r2SCAN gives orthorhombic ruthenium ditelluride (RuTe2) a vibrational entropy at 50 K of 7.5 J/(mol K), a vibrational entropy at 100 K of 30.6 J/(mol K), a vibrational entropy at 200 K of 71.1 J/(mol K), a vibrational entropy at 298 K of 98.4 J/(mol K), a vibrational entropy at 600 K of 149.4 J/(mol K) and a vibrational entropy at 1000 K of 187.2 J/(mol K). Measurements on RuTe2 (Pa-3) find a standard entropy of 94.95 J/(mol K) (powder, 298.15 K, adiabatic calorimetry). r2SCAN predicts that the Gd-Ni-Ga compound GdNiGa4 [Cmcm, no. 63] has a convex hull distance ΔE_hull of 11 meV atom⁻¹, a cohesive energy per atom of 3.89 eV per atom, a Fermi-level density of states of 0.31 per eV per atom, a bare Sommerfeld coefficient of 4.32 mJ/(mol K²) and a volumetric mass density of 8.06 g cm⁻³. r2SCAN gives niobium nickel arsenide (NbNiAs) [Pnma, no. 62] a convex hull distance ΔE_hull of 0.0 meV atom⁻¹, a cohesive energy per atom of 5.24 eV per atom, a Fermi-level density of states of 0.15 per eV per atom, a bare Sommerfeld coefficient of 1.08 mJ/(mol K²) and a volumetric mass density of 8.87 g cm⁻³. r2SCAN predicts that Sc3InB4 [Pmmm] has a convex hull distance ΔE_hull of 80 meV atom⁻¹, a cohesive energy per atom of 5.64 eV per atom, a Fermi-level density of states of 0.36 per eV per atom, a bare Sommerfeld coefficient of 6.88 mJ/(mol K²) and a volumetric mass density of 4.72 g cm⁻³.